Within DFT-r2SCAN, hexagonal CsMgSb [#194] is found to have a shear modulus of 14 GPa and an elastic modulus of 35 GPa.
monoclinic rubidium zinc bromide [#11] was studied in r²SCAN+rVV10, where its shear modulus equals 6 GPa and its elastic modulus equals 16 GPa.
tetragonal YNi$_4$Si$_2$ [#140] was studied in DFT-r2SCAN, where its shear modulus equals 45.6 GPa and its elastic modulus equals 126 GPa.
Within DFT-r2SCAN, Bi2ThO4Cl2 [I4/mmm] is found to have a shear modulus of 29 GPa and an elastic modulus of 75 GPa.
Within DFT-r2SCAN, tetragonal magnesium diboride [#141] is found to have a shear modulus of 125 GPa and an elastic modulus of 298 GPa. Experimentally, MgB2 (P6/mmm) has a shear modulus of 115.6 GPa (polycrystal, 295 K, resonant ultrasound spectroscopy) and a Young's modulus of 272.5 GPa (ceramic, resonant ultrasound spectroscopy).
Within DFT-r2SCAN, TaCo2B4 [P-4m2] is found to have a shear modulus of 199 GPa and an elastic modulus of 493 GPa.
Within DFT-r2SCAN, trigonal Li$_6$MgPb$_2$ [#156] (no spin) is found to have a shear modulus of 25 GPa and an elastic modulus of 58 GPa.
tetragonal Zr$_2$Co [#140] was studied in DFT-r2SCAN, where its shear modulus equals 28 GPa and its elastic modulus equals 78 GPa.
Within r²SCAN+rVV10, rhombohedral Cu$_3$TeS$_3$Br [#160] is found to have a shear modulus of 15 GPa and an elastic modulus of 41 GPa.
tetragonal Eu$_4$As$_2$O [#139] was studied in DFT-r2SCAN, where its shear modulus equals 35 GPa and its elastic modulus equals 87 GPa.
Within r²SCAN+rVV10, tetragonal Tl$_2$SrSnTe$_4$ [#121] is found to have a shear modulus of 5 GPa and an elastic modulus of 13 GPa.
Within DFT-r2SCAN, hexagonal NbMnSi [#189] is found to have a shear modulus of 104 GPa and an elastic modulus of 255 GPa.
Within DFT-r2SCAN, hexagonal CaZnSn [#186] is found to have a shear modulus of 41 GPa and an elastic modulus of 98 GPa.
PaPtSn [F-43m] was studied in DFT-r2SCAN, where its shear modulus equals 46 GPa and its elastic modulus equals 121 GPa.
orthorhombic BaAu$_2$Te$_2$ [#62] was studied in r²SCAN+rVV10, where its shear modulus equals 18 GPa and its elastic modulus equals 47 GPa.
Within DFT-r2SCAN, tetragonal SrPt$_3$Al$_4$ [#123] (no spin) is found to have a shear modulus of 37 GPa and an elastic modulus of 100 GPa.